DFT results

## AgCoF4 [Cmmm]
HSE06 results
remark: not the ground state
lattice parameter a: 7.429 Å
lattice parameter b: 7.509 Å
lattice parameter c: 3.102 Å
crystal density: 4.659 g/cm^3
mean distance to the closest neighbouring atom: 1.982 Å
shortest nearest-neighbor distance: 1.813 Å

## cubic K2TeBr6 [Fm-3m], -2% uniaxial strain along [001]
evGW@r²SCAN results
theoretical electronic band gap: 3.70 eV
measured: unstrained K2TeBr6 (P21/c): optical gap = 2.17 eV (optical)

## CaZr2Ir3 [P4/mmm]
r²SCAN results
Fermi-level DOS projected onto Ca 3d orbitals (per eV per Ca atom): 0.18
Fermi-level DOS projected onto Zr 4d orbitals (per eV per Zr atom): 0.40
Fermi-level DOS projected onto Ir 5d orbitals (per eV per Ir atom): 0.51

## Ca3Ga4Si2 [C2/m], +2% uniaxial strain along [100]
PBEsol results
theoretical electronic band gap: 0.00 eV